{"compound": "PdS2Cl6", "space_group": "P-1", "system": "at 1 GPa", "method": "HSE06+D3", "unit cell dimension a [Å]": 4.372, "unit-cell edge length b [Å]": 6.615, "cell length c [Å]": 8.068, "calculated density [g/cm3]": 2.856, "mean nearest-neighbour distance [Å]": 2.093, "shortest Cl–X distance (X in the first shell) [Å]": 1.990}
{"compound": "X1-gadolinium oxyorthosilicate", "system": "Ga_Si defect, 1 in 4", "method": "GGA-PBEsol", "unit cell dimension a [Å]": 9.202, "unit-cell edge length b [Å]": 6.978, "cell length c [Å]": 6.747, "average of the 4 shortest interatomic distances from the doping site [Å]": 1.835, "change in average atomic volume [%]": 1.879}
{"compound": "monoclinic Co2NiPd", "space_group": "P21/m", "method": "GGA-PBEsol", "unit cell dimension a [Å]": 4.412, "unit-cell edge length b [Å]": 2.564, "cell length c [Å]": 8.357, "calculated density [g/cm3]": 10.12, "mean nearest-neighbour distance [Å]": 2.465, "β (conventional cell) [deg]": 100.8}
{"compound": "triclinic C7H8O2Te", "space_group": "P-1", "system": "at 1 GPa", "method": "r2SCAN+D3(BJ)", "unit cell dimension a [Å]": 7.595, "unit-cell edge length b [Å]": 7.831, "cell length c [Å]": 7.847, "calculated density [g/cm3]": 2.360, "mean nearest-neighbour distance [Å]": 1.201, "shortest O–X distance (X in the first shell) [Å]": 1.238}
{"compound": "tetragonal CoNi2AgAl4", "space_group": "P4/mmm", "method": "r²SCAN", "unit cell dimension a [Å]": 5.883, "cell length c [Å]": 2.946}
{"compound": "tetragonal MgInSnSb", "space_group": "P4mm", "method": "r²SCAN", "unit cell dimension a [Å]": 3.363, "calculated density [g/cm3]": 6.114, "mean nearest-neighbour distance [Å]": 3.178, "shortest Mg–X distance (X in the first shell) [Å]": 3.093, "longest Mg bond length in the first coordination shell [Å]": 3.363}
{"compound": "tetragonal PdNiZn5", "space_group": "P4/mmm", "system": "Fe_Ni defect, 1 in 4", "method": "GGA-PBEsol", "unit cell dimension a [Å]": 4.052, "cell length c [Å]": 5.985, "average of the 8 shortest interatomic distances from the doping site [Å]": 2.418, "change in average atomic volume [%]": 0.441}
{"compound": "rock salt cerium monosulfide", "method": "revPBE", "unit cell dimension a [Å]": 5.740, "experimental value": "a = 5.78 Å (NaCl type)"}
{"compound": "Nb3Se2", "space_group": "I4/mmm", "system": "+2% biaxial strain in the (001) plane", "method": "r2SCAN+D3(BJ)", "unit cell dimension a [Å]": 3.461, "cell length c [Å]": 16.50, "calculated density [g/cm3]": 7.340, "mean nearest-neighbour distance [Å]": 2.716, "shortest Se–X distance (X in the first shell) [Å]": 2.711, "longest Se bond length in the first coordination shell [Å]": 2.738}
{"compound": "trigonal BaLuP2O8", "space_group": "P-3m1", "system": "at 4 GPa", "method": "r²SCAN", "unit cell dimension a [Å]": 5.288, "cell length c [Å]": 7.364, "calculated density [g/cm3]": 4.677, "mean nearest-neighbour distance [Å]": 1.684, "shortest O–X distance (X in the first shell) [Å]": 1.527, "longest O bond length in the first coordination shell [Å]": 1.527}
{"compound": "tetragonal BaZn3Al4", "space_group": "P4/mmm", "method": "r²SCAN", "unit cell dimension a [Å]": 4.369, "cell length c [Å]": 8.470}
{"compound": "monoclinic sodium nickelate", "space_group": "P21/c", "method": "HSE", "unit cell dimension a [Å]": 5.444, "unit-cell edge length b [Å]": 3.000, "cell length c [Å]": 4.972, "calculated density [g/cm3]": 4.837, "mean nearest-neighbour distance [Å]": 1.980, "β (conventional cell) [deg]": 106.0, "experimental value": "NaNiO2 (monoclinic low-temperature form, C2/m): density 4.72 g/cm³"}
{"compound": "PI5", "space_group": "P4/nmm", "system": "at 4 GPa", "method": "r2SCAN+D3(BJ)", "unit cell dimension a [Å]": 8.080, "cell length c [Å]": 6.151, "calculated density [g/cm3]": 5.503, "mean nearest-neighbour distance [Å]": 2.547, "shortest I–X distance (X in the first shell) [Å]": 2.412, "longest I bond length in the first coordination shell [Å]": 2.614}
{"compound": "rhombohedral InGa4P3Sb2", "space_group": "R3m", "system": "+3% biaxial strain in the (0001) plane", "method": "r²SCAN", "unit cell dimension a [Å]": 4.239, "cell length c [Å]": 49.85, "calculated density [g/cm3]": 4.688, "mean nearest-neighbour distance [Å]": 2.494, "shortest Sb–X distance (X in the first shell) [Å]": 2.617, "longest Sb bond length in the first coordination shell [Å]": 2.657}
{"compound": "trigonal VTi2Si3C6", "space_group": "P3m1", "method": "r²SCAN", "unit cell dimension a [Å]": 3.166, "cell length c [Å]": 15.85, "calculated density [g/cm3]": 3.658, "mean nearest-neighbour distance [Å]": 1.922, "shortest Si–X distance (X in the first shell) [Å]": 1.885, "longest Si bond length in the first coordination shell [Å]": 1.922}
{"compound": "Fe2P", "space_group": "P-62m", "method": "r2SCAN+rVV10", "unit cell dimension a [Å]": 5.770, "cell length c [Å]": 3.392, "experimental value": "a = 5.69, c = 3.458 Å (diffraction)"}
{"compound": "α-GeTe", "space_group": "R3m", "method": "BEEF-vdW", "unit cell dimension a [Å]": 4.252, "cell length c [Å]": 11.545, "experimental value": "a = 4.163 Å (powder X-ray diffraction)"}
{"compound": "orthorhombic Pb4Se3Te", "space_group": "Cmmm", "method": "r²SCAN", "unit cell dimension a [Å]": 8.859, "unit-cell edge length b [Å]": 12.55, "cell length c [Å]": 4.434, "calculated density [g/cm3]": 8.041, "mean nearest-neighbour distance [Å]": 3.102}
{"compound": "monoclinic Bi2Mo2O9", "space_group": "P21/c", "method": "HSE06+D3", "remark": "D3 may have made this false", "unit cell dimension a [Å]": 11.760, "unit-cell edge length b [Å]": 10.718, "cell length c [Å]": 16.666, "β [deg]": 134.68}
{"compound": "carbon dioxide-III", "system": "at 1 GPa", "method": "HSE06+D3", "unit cell dimension a [Å]": 5.365, "cell length c [Å]": 6.406, "calculated density [g/cm3]": 1.773, "mean nearest-neighbour distance [Å]": 1.161, "shortest O–X distance (X in the first shell) [Å]": 1.161, "longest O bond length in the first coordination shell [Å]": 1.161, "experimental value": "CO2 (cubic, Pa-3) at ambient pressure: density 1.56 g/cm³ (194 K)"}
{"compound": "K2EuGeSe5", "space_group": "P21/c", "method": "PBE+D3", "unit cell dimension a [Å]": 11.762, "unit-cell edge length b [Å]": 9.858, "cell length c [Å]": 8.723, "β [deg]": 89.96}
{"compound": "Mg6SnO8", "space_group": "Fm-3m", "method": "r²SCAN", "unit cell dimension a [Å]": 8.523, "calculated density [g/cm3]": 4.212, "mean nearest-neighbour distance [Å]": 2.090}
{"compound": "tetragonal CoGaGe", "space_group": "P4/nmm", "system": "Cu_Co defect, 1 in 8", "method": "GGA-PBEsol", "unit cell dimension a [Å]": 3.934, "cell length c [Å]": 5.467, "average of the 12 shortest interatomic distances from the doping site [Å]": 2.605, "change in average atomic volume [%]": 0.987}
{"compound": "trigonal In4Se3S", "space_group": "P3m1", "method": "r2SCAN+D3(BJ)", "unit cell dimension a [Å]": 3.986, "cell length c [Å]": 16.72, "calculated density [g/cm3]": 5.257, "mean nearest-neighbour distance [Å]": 2.614}